DFT results

r²SCAN+U predicts that BaNd2NiO5 [Immm] has a maximum sphere-projected spin moment ms without 4f moments of 1.62 μB.
r²SCAN+rVV10 gives monoclinic Pt(NH3)2(OH)Cl·H2O [No. 14] an electron band mass of 3.70 m_e.
r2SCAN meta-GGA gives VNi9Sn2 [P4/mmm] an incompressibility of 201 GPa.
B3PW91 gives cubic perovskite cesium magnesium chloride a theoretical smallest direct gap of 5.984 eV, a Hill shear modulus of 19.77 GPa, a polycrystalline Young's modulus (Hill) of 49.28 GPa, an elastic stiffness c11 of 54.77 GPa, an elastic stiffness c12 of 21.20 GPa and an elastic stiffness c44 of 22.05 GPa. Measurements on CsMgCl3 (P63/mmc) find a band gap of 8.5 eV.
r2SCAN meta-GGA gives monoclinic InNi8Fe2 [No. 12] a ρλ product along the least favorable axis of 12.6 ×10⁻¹⁶ Ω m² and a transport spin polarization Pt of 82 %.
DD-r²SCANH gives rhombohedral NaBrF6 [No. 166] a theoretical bandgap of 7.6 eV.
DFT-LDA predicts that rhombohedral InSbGeTe4 [No. 160] ((0001) biaxial strain, ε = +2%) has a theoretical bandgap of 0.0 eV.
r2SCAN meta-GGA predicts that cubic OsHfBa2O6 [No. 225] has a crystal density of 8.95 g cm⁻³, an energy relative to competing phases of 20 meV atom⁻¹, a crystal binding energy relative to isolated atoms of 6.37 eV per atom and an electronic DOS g(EF) of 0.21 per eV per atom.
r2SCAN meta-GGA gives monoclinic Ga2Y4Si5 [No. 10] an imaginary part of the interband dielectric function at 0.5 eV of 34, an imaginary part of the interband dielectric function at 0.75 eV of 26, an imaginary part of the interband dielectric function at 1 eV of 23, an imaginary part of the interband dielectric function at 1.25 eV of 25, an imaginary part of the interband dielectric function at 1.5 eV of 25 and an imaginary part of the interband dielectric function at 2 eV of 26.
r²SCAN with HSE06 band edges gives nitrogen incorporated on the oxygen sublattice (N_{O}) in monoclinic LSO [No. 14] (Wyckoff position 4e at (0.29, 0.06, 0.3)) a ZPL energy for electron capture by the 0 charge state of 4.06 eV.
r²SCAN+U+rVV10 gives rhombohedral MnTl2GeBr6 [No. 148] a heat of formation of -0.9 eV per atom.
r²SCAN+rVV10 gives tetragonal AgCuBaSb2 [No. 119] a R(450 nm) of 48 %, a R(550 nm) of 47 %, a R(633 nm) of 49 % and a R(650 nm) of 49 %.
HSE06 + SOC gives orthorhombic PbSr2 [No. 62] a ratio of a-axis electrical conductivity to relaxation time at 300 K without doping of 0.12 ×10¹⁸ per Ω m s, a ratio of a-axis electrical conductivity to relaxation time at 600 K without doping of 0.94 ×10¹⁸ per Ω m s, a ratio of a-axis electrical conductivity to relaxation time at 900 K without doping of 2.0 ×10¹⁸ per Ω m s, an intrinsic b-axis conductivity normalised by the relaxation time τ at 600 K of 0.51 ×10¹⁸ per Ω m s and an intrinsic b-axis conductivity normalised by the relaxation time τ at 900 K of 1.5 ×10¹⁸ per Ω m s.
HISS gives tetragonal SnPb5Se6 [No. 123] an atomic volume of 29 Å3/atom.
r2SCAN meta-GGA predicts that monoclinic Cu8K3Te2S4 [No. 12] has an atomic volume of 20 Å3/atom.
r2SCAN meta-GGA gives Y2MgPt3Ga4 [P-4m2] a DOS at EF of 0.50 per eV per atom.